At the r2SCAN level, tetragonal CoN$_{2}$OSr$_{3}$ in P4/mmm shows an average self-force constant of Sr of 107 N/m, an average self-force constant of Co of 251 N/m, an average self-force constant of O of 76 N/m and an average self-force constant of N of 173 N/m. At the PBEsol+DMFT level, tetragonal molybdenum monoboride (P = 2 GPa) shows a long-time d-shell moment in the paramagnet (maximum over sites) of 0.000 μ_B, a highest instantaneous on-site magnetic moment of the d electrons of 1.716 μ_B and a mass enhancement m*/m of 1.079. At the HSE06 + SOC level, mobile electrons in normal spinel magnesium orthostannate shows an absolute Seebeck coefficient S(T = 900 K) at doping level N = 1e+18 cm⁻³ of -492 μV/K, an absolute Seebeck coefficient S(T = 900 K) at doping level N = 1e+19 cm⁻³ of -297 μV/K and an absolute Seebeck coefficient S(T = 900 K) at doping level N = 1e+20 cm⁻³ of -125 μV/K. According to r2SCAN, orthorhombic SrAuScSe$_3$ in #63 has an absolute value of the nuclear quadrupole coupling constant of scandium of 10.7 MHz and a Sc NQR frequency ν$_{NQR}$ (highest line) of 2.29 MHz. At the PBEsol level, hexagonal MnCoSi in #189 shows a plasma frequency of the majority-spin carriers of 2.5 eV, a Fermi-level DOS of majority-spin electrons of 0.32 per eV per atom, an electron-phonon coupling strength in the majority-spin channel of 0.38, a transport EPC parameter in the majority spin channel of 0.41, an ω$_p$ for minority-spin electrons of 1.9 eV and a minority-spin DOS at E$_F$ of 0.44 per eV per atom. At the r2SCAN level, orthorhombic Zr$_8$Co$_2$IrCu in #21 shows a zz component of the Cu electric-field-gradient tensor in its principal axis system of 0.20 ×10²¹ V/m², an absolute value of the nuclear quadrupole coupling constant of copper of 1.05 MHz and a Cu NQR frequency ν$_{NQR}$ (highest line) of 0.535 MHz. According to r²SCAN+D3(BJ), tetragonal silver(I) perrhenate in #110 (remark: doubtful) has an orientationally averaged effective hole mass (harmonic average) of 7.566 m0. At the r²SCAN+rVV10 with HSE06 band edges level, Pnma Ru2Si(001) on I4/mmm Th2N2Te(102) (remark: this method failed a lab check: a barrier's change between two metals on one substrate) shows an n-type SBH of 0.77 eV and a p-type SBH of 1.27 eV. At the r²SCAN with HSE06 band edges level, N on the S site (N$_{S}$) in tetragonal CuIn$_2$PS$_2$ in #119 (under the most favorable growth conditions for the defect) (remark: further charges may be stable) shows a defect formation enthalpy with the Fermi energy at midgap of 2.91 eV. According to HSEsol, monoclinic Cd$_{11}$Zn$_4$AlPTe$_{15}$ in #8 has a cell volume per atom of 31.4 A^3/atom. At the SCAN+rVV10 level, B2 lanthanum monoantimonide shows a cell volume per atom of 30.6 A^3/atom. In experiments on LaSb (Fm-3m), the volume is 34.35 Å³/atom (diffraction). According to perturbation theory (r²SCAN), orthorhombic HgBe$_2$Te$_3$ in #43 (temperature: 900, bands: hse06, carriers: holes, doping: 19) has an ε$_∞$ used in AMSET of 8.5. According to r²SCAN + SOC, hole-type charge carriers in orthorhombic silicon monoselenide in #36 (remark: The undoped crystal's own electrons and holes change the coefficient by 10 μV/K or more up to 10¹⁸ per cm³ at 600 K and up to 10¹⁹ at 900 K, and the second set's often at heavier doping and lower temperature too. Those values, of which some even have their sign reversed, hang on the gap, and on giving electrons and holes the same relaxation time. r2SCAN usually makes a gap too narrow. HSE06 gives these bands a gap of 1.01 eV) has an absolute Seebeck coefficient S(T = 300 K) at doping level N = 1e+18 cm⁻³ of 551 μV/K, an absolute Seebeck coefficient S(T = 300 K) at doping level N = 1e+19 cm⁻³ of 353 μV/K, an absolute Seebeck coefficient S(T = 300 K) at doping level N = 1e+20 cm⁻³ of 162 μV/K and an absolute Seebeck coefficient S(T = 300 K) at doping level N = 1e+21 cm⁻³ of 32 μV/K. According to HSE06, hexagonal molybdenum dinitride in #187 has a calculated direct band gap of 1.76 eV. According to r2SCAN, fcc Ir in Fm-3m has a single-crystal elastic constant C11 of 635 GPa, a single-crystal elastic constant C12 of 252 GPa and a single-crystal elastic constant C44 of 277 GPa. In the lab, it shows a C11 of 580 GPa (fcc, 298 K), a C12 of 249 GPa (fcc) and a C44 of 256 GPa (single crystal, 300 K). At the HSE06 level, C on P's site next to S on P's site in zinc-blende InP in F-43m shows a binding energy E$_b$ (C$_{P}^{1-}$ + S$_{P}^{1+}$ ⇌ (C$_{P}$–S$_{P}$)$^{0}$, positive means attraction) of 0.31 eV.